1. RbHoSiSe4 (space group P21/m): HSE06 (remark: 4f levels left out) calculated E_g^dir 2.93 eV
2. strontium hexafluorogermanate (space group R-3): GW (G0W0@r2SCAN) calculated E_g^dir 11.72 eV, QP weight at the VBM 0.82, quasiparticle weight at the conduction band minimum 0.89, calculated band gap in the presence of spin-orbit coupling 11.54 eV, calculated lowest direct bandgap including spin-orbit interaction 11.71 eV
3. In4GaAs5 (space group R3m): HSEsol calculated E_g^dir 0.35 eV, calculated band gap in the presence of spin-orbit coupling 0.22 eV, density 5.65 g/cc; vs measured: In0.8Ga0.2As (alloy, zinc blende, F-43m): band gap = 0.56 eV (film, 77 K, photoluminescence), band gap = 0.55 eV (film, 77 K, photoluminescence)
4. Ag2MgInF7 weberite: r2SCAN calculated E_g^dir 1.91 eV
5. CuC3NH4I (space group P-1): HSE06 calculated E_g^dir 2.40 eV, calculated band gap in the presence of spin-orbit coupling 1.92 eV, calculated lowest direct bandgap including spin-orbit interaction 2.29 eV
6. C4H13Cl2N5O2 (space group C2/c): HSE06 calculated E_g^dir 4.88 eV, calculated band gap in the presence of spin-orbit coupling 4.78 eV
7. C11H19N3O3 (space group P1): HSE06 calculated E_g^dir 6.32 eV, calculated band gap in the presence of spin-orbit coupling 6.16 eV
8. C7H4Cl4FGaO (space group P21/m): r2SCAN+rVV10 calculated E_g^dir 3.05 eV
9. RaZn2O3 (space group I4/mmm): r2SCAN calculated E_g^dir 2.33 eV, calculated band gap in the presence of spin-orbit coupling 1.67 eV
10. Ba2PdTeO6 (space group C2/m): HSE06 calculated E_g^dir 2.59 eV
11. RbKCeF6 (space group P-31c): HSE06 calculated E_g^dir 5.56 eV, calculated band gap in the presence of spin-orbit coupling 5.39 eV, calculated lowest direct bandgap including spin-orbit interaction 5.39 eV
12. TlAcO3 (space group P21/m): HSE06 calculated E_g^dir 2.74 eV
13. Be2Ge2AsP3 (space group C2): HSE06 calculated E_g^dir 1.81 eV, calculated band gap in the presence of spin-orbit coupling 1.44 eV
14. KZnMnCl5 (space group C2/c): HSE06 calculated E_g^dir 5.21 eV
15. C14H11ErN2O11 (space group P-1): HSE06 (remark: 4f levels left out) calculated E_g^dir 3.88 eV
16. orthorhombic yttrium orthoaluminate: HSE06 calculated E_g^dir 7.36 eV, calculated band gap in the presence of spin-orbit coupling 7.34 eV
17. Rb6HCl5 (space group C2/m): HSE06 calculated E_g^dir 4.85 eV, calculated band gap in the presence of spin-orbit coupling 4.75 eV
18. bismuth tellurochloride (space group P63mc): rVV10 calculated E_g^dir 1.00 eV; vs measured: band gap = 0.77 eV (an absorption edge that doping may raise slightly, at 5 K, by infrared transmission, on thin flakes)
19. Rb3Ce(BO3)2 (space group P-3m1): HSE06 calculated E_g^dir 2.82 eV
20. CaTiO2 (space group P63/mmc): HSE06 calculated E_g^dir 1.34 eV, density 4.50 g/cc, decomposition energy ΔE_d (compound minus competing phases) 204 meV atom⁻¹
21. Na2CaCeBr8 (space group P2/m): HSE06 calculated E_g^dir 1.76 eV, calculated band gap in the presence of spin-orbit coupling 1.67 eV
22. ZnRuO4 (space group P2/c): HSE06 calculated E_g^dir 1.24 eV
23. Bi(HF)(BF4)2F (space group P21/m): HSE06 calculated E_g^dir 7.69 eV, calculated band gap in the presence of spin-orbit coupling 5.92 eV, calculated lowest direct bandgap including spin-orbit interaction 5.94 eV
24. Li3UN3 (space group Pm-3m): HSE06 calculated E_g^dir 0.98 eV, calculated band gap in the presence of spin-orbit coupling 0.98 eV, density 6.17 g/cc, decomposition energy ΔE_d (compound minus competing phases) -91 meV atom⁻¹